[HSE06+D3] V2OCl4 (space group P-1, #2): calculated energy band gap = 2.5 eV
[HSE] Ti6Ga2As (space group P-62m, #189): calculated energy band gap = 0.0 eV
[HSE] In2VBr6 (space group R3, #146): calculated energy band gap = 2.6 eV
[MS1] CoPt3Al12 (space group P4/mmm, #123), -2.25% (001) biaxial strain: calculated energy band gap = 0.0 eV
[DFT-LDA] IrB3 (space group P-6m2, #187): calculated energy band gap = 0.0 eV
[HSE] RaAgBr3 (space group C2/m): calculated energy band gap = 3.9 eV
[PBEsol+DMFT] Co2PdPtMn8 (space group C2/m, #12): calculated energy band gap = 0.0 eV
[sX-LDA] BaSrLaTaO6 (space group Cm), -3% uniaxial strain along [001]: calculated energy band gap = 4.8 eV
[HSEsol+SOC] Ca2TaN3 (space group C2/c, #15): calculated energy band gap = 2.2 eV
[r²SCAN] SrPt2B2 (space group Fddd, #70): calculated energy band gap = 0.0 eV
[B3LYP] NaBaP3O9 (space group P212121): calculated energy band gap = 7.5 eV
[HSE] NaCe4S5 (space group I4/m): calculated energy band gap = 0.0 eV
[HSE] BaCu2MnCl8 (space group C2/m, #12): calculated energy band gap = 1.5 eV
[WC] Sc2PdZn (space group Fm-3m, #225): calculated energy band gap = 0.0 eV
[GW (G₀W₀@r2SCAN)] barite-type BaCrO4: calculated energy band gap = 5.3 eV [experiment: optical gap = 2.63 eV (at an unstated temperature)]
[r²SCAN] HfRh (space group Pm-3m, #221): calculated energy band gap = 0.0 eV [experiment: HfRh (phase not stated): band gap = 0 eV (a metal, no gap)]
[HSE] WIr2Al, (110) thin film, about 10 Å thick, with nickel in place of the outermost aluminum: calculated energy band gap = 0.0 eV
[HSE] Ag2HgGeTe2S2 (space group Fmm2, #42): calculated energy band gap = 0.4 eV
[HSE] Sb2Te2O7 (space group C2/m, #12): calculated energy band gap = 3.5 eV
[B1WC] wurtzite CdSe (space group P6_3mc, #186): calculated energy band gap = 1.5 eV [experiment: band gap = 1.7 eV (hexagonal)]
[r²SCAN] Mg2CdAs2 (space group I4_1/acd, #142): calculated energy band gap = 1.3 eV
[HSE] RbKTeO4 (space group Ama2, #40): calculated energy band gap = 4.7 eV
[HSE] CsTl2WCl8 (space group P2/m, #10): calculated energy band gap = 1.3 eV
[r²SCAN] Th2Ru6C5 (space group P4/mbm): calculated energy band gap = 0.0 eV
[HSE] Ge5TeSe4 (space group C2/m): calculated energy band gap = 0.3 eV
[DD-RSH-CAM] CdPbTeO6 (space group P312, #149), same cell size and shape as CdSnTeO6: calculated energy band gap = 3.9 eV
[DFT-LDA] ordered MgSn0.5Si0.5As2 (space group I-4, #82), +2% equibiaxial strain in (100), other strain components zero: calculated energy band gap = 0.9 eV
[AM05] Tl2SeO4 (space group Pnma) (remark: it relaxed far from the starting structure): calculated energy band gap = 3.4 eV
[HSE] BaPdF5 (space group C2/c, #15): calculated energy band gap = 2.9 eV
[DSH] C4H5N3O5 (space group P-1, #2), +0.75% (001) biaxial strain: calculated energy band gap = 5.6 eV
[HSE06+D3] C10H4F2O2S (space group Pnma), at 6 GPa: calculated energy band gap = 3.7 eV
[HSE] rock-salt CaO: calculated energy band gap = 5.3 eV [experiment: band gap = 6.9 eV (direct, from optical data)]